The first ionization energy of praseodymium (Pr) is 5.47 eV. Sodium (Na)'s first ionization energy is 5.14 eV. The first ionization energy of platinum (Pt) is 8.96 eV. In the gas phase, holmium (Ho) has a first ionization energy of 6.02 eV as a free atom.